Q: What does DFT-PBE give for GeSiV (P4/nmm, tetragonal) (remark: doubtful: it includes the strain energy of another functional's geometry)?
A: The formation energy is -0.3 eV atom⁻¹.

Q: What does DFT-r2SCAN give for AlF6Lu (P4_2/n, tetragonal)?
A: The formation energy is -4.1 eV atom⁻¹.

Task: estimate the PET-OMAD-S (machine-learned potential) result for HgAl2S4 (I-4).
Answer: formation energy -0.8 eV atom⁻¹

Task: estimate the PET-OMAD-S (machine-learned potential) result for Cd2Sb2Sr (P-3m1, trigonal).
Answer: formation energy -0.5 eV atom⁻¹

Task: estimate the DFT-r2SCAN result for AuHgNp (P6_3/mmc, hexagonal).
Answer: formation energy -0.5 eV atom⁻¹

Q: What does DFT-r2SCAN give for H12Li5Pt2 (R-3m, rhombohedral)?
A: The formation energy is -0.4 eV atom⁻¹.

Q: What does DFT-r2SCAN give for AsNaZn (P6_3/mmc, hexagonal)?
A: The formation energy is -0.5 eV atom⁻¹.

Task: estimate the DFT-PBEsol result for Mo3W (P2/m, monoclinic).
Answer: formation energy 0.0 eV atom⁻¹

Task: estimate the r2SCAN+rVV10 result for Al4Te9Tl2 (P-1, triclinic).
Answer: formation energy -0.5 eV atom⁻¹

Q: What does r2SCAN+U give for TiF2 (titanium difluoride) (Fm-3m, cubic)?
A: The formation energy is -3.4 eV atom⁻¹.

Q: What does DFT-r2SCAN give for BaBe2O4Zn (P-62c, hexagonal)?
A: The formation energy is -2.6 eV atom⁻¹.

Q: What does r2SCAN+D4 give for LuOCl (R-3m)?
A: The formation energy is -3.4 eV atom⁻¹.
Measurements on it find a formation enthalpy of -976.9 kJ/mol (powder, average of published experimental values).

Q: What does r2SCANh give for H6Pb2Ru (Fm-3m, cubic)?
A: The formation energy is 0.1 eV atom⁻¹.

Q: What does DFT-r2SCAN give for NaB2CN (Pmmn)?
A: The formation energy is -0.6 eV atom⁻¹.

Task: estimate the DFT-PBE result for L1₂-ordered AgPt3.
Answer: formation energy 0.0 eV atom⁻¹

Q: What does DFT-r2SCAN give for AsCuNU (P4/nmm, tetragonal)?
A: The formation energy is -1.1 eV atom⁻¹.

Task: estimate the DFT (LDA) result for W2Si3 (I4/mmm).
Answer: formation energy -0.2 eV atom⁻¹

Q: What does r2SCAN+D4 give for AgBiSSe (Cmc2_1, orthorhombic)?
A: The formation energy is -0.3 eV atom⁻¹.

Q: What does AM05 give for Nb2Ta (Fd-3m, cubic)?
A: The formation energy is 0.1 eV atom⁻¹.

Q: What does DFT-PBE give for Cl2Pt2Te (Ibam, orthorhombic)?
A: The formation energy is -0.4 eV atom⁻¹.

Q: What does DFT-r2SCAN give for B2C2GeNi3O12 (R-3, rhombohedral)?
A: The formation energy is -1.7 eV atom⁻¹.

Q: What does HSEsol give for B2 cesium auride?
A: The formation energy is -0.2 eV atom⁻¹.

Task: estimate the r2SCAN+rVV10 result for KHSO4 (potassium bisulfate) (P2_1/c, monoclinic).
Answer: formation energy -1.7 eV atom⁻¹
Measurements on KHSO4 (Pbca) find a formation enthalpy of -1160.6 kJ/mol (298.15 K).

Q: What does DFT-r2SCAN give for NiSb2Tb (P4/nmm, tetragonal)?
A: The formation energy is -0.8 eV atom⁻¹.